Q: What does PBE give for NbCu (P63/mmc) (remark: doubtful)?
A: The density of states within about 0.2 eV of the Fermi energy is 0.610 states/eV per atom and the average band velocity magnitude at E_F is 2.855 10⁵ m/s.

Task: estimate the PBE result for TiTaMo2 (Fm-3m).
Answer: density of states within about 0.2 eV of the Fermi energy 1.204 states/eV per atom and average band velocity magnitude at E_F 4.868 10⁵ m/s

Task: estimate the PBEsol+D3(BJ) result for AuIn2 (Fm-3m) (uniaxial strain ε = +1% along [110]).
Answer: density of states within about 0.2 eV of the Fermi energy 0.348 states/eV per atom and average band velocity magnitude at E_F 11.42 10⁵ m/s

Experimentally, Ti (P63/mmc) at ambient pressure has a plasma energy of 2.52 eV (Drude fit by eye to infrared optical constants).
Task: estimate the PBEsol result for fcc titanium (under an applied pressure of 12 GPa).
Answer: density of states within about 0.2 eV of the Fermi energy 1.472 states/eV per atom, average band velocity magnitude at E_F 3.999 10⁵ m/s, isotropically averaged Drude plasma energy 6.675 eV and direction-averaged ρλ 4.789 10⁻¹⁶ Ω m²

Task: estimate the PBE result for RuMo3N4 (P-6m2).
Answer: density of states within about 0.2 eV of the Fermi energy 0.535 states/eV per atom

Task: estimate the WC result for B2 TiRu (Pm-3m) (under an applied pressure of 4.5 GPa).
Answer: density of states within about 0.2 eV of the Fermi energy 0.254 states/eV per atom, average band velocity magnitude at E_F 7.489 10⁵ m/s, isotropically averaged Drude plasma energy 5.136 eV and direction-averaged ρλ 13.84 10⁻¹⁶ Ω m²

Measurements on MoB (I41/amd) find a Young's modulus of 345 GPa (α, 298 K).
Task: estimate the PBEsol result for MoB (I41/amd).
Answer: density of states within about 0.2 eV of the Fermi energy 0.333 states/eV per atom, Voigt–Reuss–Hill shear modulus 217.6 GPa, E_VRH 534.9 GPa, C11 583.9 GPa, C12 208.2 GPa and C13 197.4 GPa

Q: What does LDA give for Ti2CSn MAX phase?
A: The density of states within about 0.2 eV of the Fermi energy is 0.459 states/eV per atom.

Q: What does optB86b-vdW give for CaZn2Sb2 (P-3m1)?
A: The density of states within about 0.2 eV of the Fermi energy is 0.046 states/eV per atom.

Task: estimate the r2SCAN+SOC result for tetragonal YC2 (I4/mmm).
Answer: density of states within about 0.2 eV of the Fermi energy 0.246 states/eV per atom and average band velocity magnitude at E_F 9.609 10⁵ m/s

Q: What does rev-vdW-DF2 give for CrVTe4 (P-6m2) (remark: doubtful)?
A: The density of states within about 0.2 eV of the Fermi energy is 0.346 states/eV per atom and the electron spin polarization in an energy window around E_F is -21.50 %.

Task: estimate the r2SCAN result for HfZr2N3 (P-3m1).
Answer: density of states within about 0.2 eV of the Fermi energy 0.303 states/eV per atom, Voigt–Reuss–Hill shear modulus 161.5 GPa, E_VRH 403.4 GPa, C11 474.9 GPa, C12 150.0 GPa and C13 179.9 GPa